Calculated properties

| crystal | space group | system | theory | remark | result | experiment |
|---|---|---|---|---|---|---|
| Cr4AgHgSe8 | F-43m | spins tetrahedral | r2SCAN | - | maximum atom-resolved spin moment 2.844 μB; relative energy (ferromagnetic start = 0) 75.63 meV per Cr atom | - |
| ScMnAsO | P4/nmm | spins up-down-up-down | LDA | - | maximum atom-resolved spin moment 2.406 μB | - |
| HfVO4 | C2/m | - | r2SCAN | - | maximum atom-resolved spin moment 0.796 μB | - |
| VHf2S6 | R-3 | at 3 GPa | AM05+SOC | - | maximum atom-resolved spin moment 1.018 μB; magnitude of the largest atomic orbital magnetic moment 0.011 μB | - |
| FeCa2O3 | Immm | - | r2SCAN-L | doubtful | maximum atom-resolved spin moment 2.398 μB | - |
| ReLi4Cs2O6 | P-3m1 | - | PBEsol | doubtful: two programs disagree under PBEsol | maximum atom-resolved spin moment 0.418 μB | - |
| W2MoVTe8 | P3m1 | - | MS2 | - | maximum atom-resolved spin moment 1.066 μB | - |
| MnSb4Se7 | C2/m | - | r2SCANh | not the ground state | maximum atom-resolved spin moment 4.511 μB | - |
| UAsS | P4/nmm | - | HISS | - | maximum atom-resolved spin moment 2.403 μB | ordered moment = 1.24 μB (for U, by neutron scattering) |
| NaPVO4 | I-4 | - | r2SCAN+D3(BJ) | - | maximum atom-resolved spin moment 2.294 μB | - |
| Fe2Lu2O3Se2 | I4/mmm | - | HSE06 | - | maximum atom-resolved spin moment 3.351 μB | - |
| rocksalt NpSe | - | (001) slab, 11.4 Å film | r2SCAN | - | maximum atom-resolved spin moment 3.896 μB | - |
| NiBa3O4 | R-3c | - | vdW-DF | - | maximum atom-resolved spin moment 1.256 μB | - |
| Mo2FeKO8 | P-3 | neutral Mo-site vacancy (V(Mo)), 36-atom cell | r2SCAN | - | maximum atom-resolved spin moment 4.023 μB | - |
| Ag16Eu6C | Im-3m | - | PBE+U | - | maximum atom-resolved spin moment 6.740 μB | - |
| NdCsS2 | P63/mmc | +1.5% biaxial strain in the (0001) plane | PBEsol+SOC | - | maximum atom-resolved spin moment 2.872 μB; magnitude of the largest atomic orbital magnetic moment 1.987 μB | - |